Simulation summary

hashemite (CrBaO₄) / r2SCAN+rVV10 / formation energy -2.63 eV atom⁻¹ [lab value: formation enthalpy -1446 kJ/mol, or -2.498 eV per atom]
NaZn₂Se₂O₇H (space group Pnma, #62) / r²SCAN / formation energy -1.31 eV atom⁻¹
PdTa2O6 (space group P-421m) / WC (remark: doubtful: it includes the strain energy of another functional's geometry) / formation energy -2.29 eV atom⁻¹
Fe0.75Co0.25Sn2 (space group I4/mcm), random alloy / r²SCAN / formation energy 0.13 eV atom⁻¹
SnHfSi₂O₇ (space group C2, #5) / r²SCAN / formation energy -2.87 eV atom⁻¹
Ba-Cu compound Ba₄Cu (space group Pm3̄m, #221) / HSE06 / formation energy 0.00 eV atom⁻¹
TlZnBe3F9 (space group P-6c2) / r²SCAN / formation energy -3.10 eV atom⁻¹
V₂Eu₃O₃S₄ (space group P6₃, #173) / r²SCAN / formation energy -2.41 eV atom⁻¹